First-principles data

- LiPaNpO₆ in P-31c: r²SCAN max. atomic-sphere spin moment m_s 1.02 Bohr magnetons
- Co₄Ir₅ in I4/mmm: r²SCAN max. atomic-sphere spin moment m_s 1.97 Bohr magnetons, stabilization energy of the best altermagnetic state over the best competing magnetic state -118 meV per magnetic atom
- ZrTi₃Zn in P-1: r²SCAN max. atomic-sphere spin moment m_s 0.21 Bohr magnetons
- NbMn₁₂ in I-4m2: r²SCAN max. atomic-sphere spin moment m_s 3.65 Bohr magnetons, stabilization energy of the best altermagnetic state over the best competing magnetic state -8.0 meV per magnetic atom
- MgCoRuSn in F-43m: r²SCAN max. atomic-sphere spin moment m_s 1.26 Bohr magnetons
- LiGdS2 in R-3m: r²SCAN max. atomic-sphere spin moment m_s 6.96 Bohr magnetons
- Zn2MnTe3 in Cc: r²SCAN+rVV10 max. atomic-sphere spin moment m_s 4.33 Bohr magnetons, stabilization energy of the best altermagnetic state over the best competing magnetic state -4.3 meV per magnetic atom
- Ag₂MgFeF₇ weberite: r²SCAN+U max. atomic-sphere spin moment m_s 4.08 Bohr magnetons, average spin splitting in the highest 1 eV of occupied states 0.007 eV, mean spin splitting ⟨ΔE_s⟩ of the empty bands (lowest 1 eV) 0.007 eV, stabilization energy of the best altermagnetic state over the best competing magnetic state 0.4 meV per magnetic atom
- UHBr₆ in P-1: r²SCAN+rVV10 max. atomic-sphere spin moment m_s 1.19 Bohr magnetons
- Ca₄CoNi₂C₅ in C2/m: r²SCAN max. atomic-sphere spin moment m_s 1.46 Bohr magnetons
- Y₁₂Cr₅C₁₅ in P-62m: r²SCAN max. atomic-sphere spin moment m_s 0.42 Bohr magnetons
- YFeAl in Imma: r²SCAN max. atomic-sphere spin moment m_s 2.76 Bohr magnetons, stabilization energy of the best altermagnetic state over the best competing magnetic state -102 meV per magnetic atom
- RbPdF3 in Pm-3m: r²SCAN max. atomic-sphere spin moment m_s 1.22 Bohr magnetons
- Sn2VCl6 in P21/c: r²SCAN+U+rVV10 max. atomic-sphere spin moment m_s 2.46 Bohr magnetons, average spin splitting in the highest 1 eV of occupied states 0.003 eV, mean spin splitting ⟨ΔE_s⟩ of the empty bands (lowest 1 eV) 0.018 eV, stabilization energy of the best altermagnetic state over the best competing magnetic state 0.1 meV per magnetic atom
- Mn₄Ta₂O₉ in P-3c1: r²SCAN+U max. atomic-sphere spin moment m_s 4.22 Bohr magnetons, stabilization energy of the best altermagnetic state over the best competing magnetic state -3.6 meV per magnetic atom [experiment: ordered moment 4.8 μB (trigonal corundum-derived, for Mn, 1 K, powder neutron diffraction)]
- EuZn2Sn2 in P4/nmm: r²SCAN max. atomic-sphere spin moment m_s 6.92 Bohr magnetons
- Sr₂CoPdN in P4/mmm: r²SCAN max. atomic-sphere spin moment m_s 1.40 Bohr magnetons
- FeSb₂O₆ in P4₂/mnm: r²SCAN+U max. atomic-sphere spin moment m_s 3.47 Bohr magnetons, stabilization energy of the best altermagnetic state over the best competing magnetic state -6.1 meV per magnetic atom
- Mn3PSe8 in R-3m: r²SCAN+rVV10 max. atomic-sphere spin moment m_s 3.08 Bohr magnetons
- BaPdIO6 in C2: r²SCAN max. atomic-sphere spin moment m_s 0.55 Bohr magnetons
- Tl₂Cr₂SnSe₆ in C2/m: r²SCAN+rVV10 max. atomic-sphere spin moment m_s 2.89 Bohr magnetons
- Cs₂RbPdF₆ in I4/mmm: r²SCAN max. atomic-sphere spin moment m_s 0.61 Bohr magnetons
- Sc₅Co₄Ir in P4/mmm: r²SCAN max. atomic-sphere spin moment m_s 1.22 Bohr magnetons
- CrTiAsO6 in P-31c: r²SCAN+U max. atomic-sphere spin moment m_s 2.49 Bohr magnetons, stabilization energy of the best altermagnetic state over the best competing magnetic state -2.1 meV per magnetic atom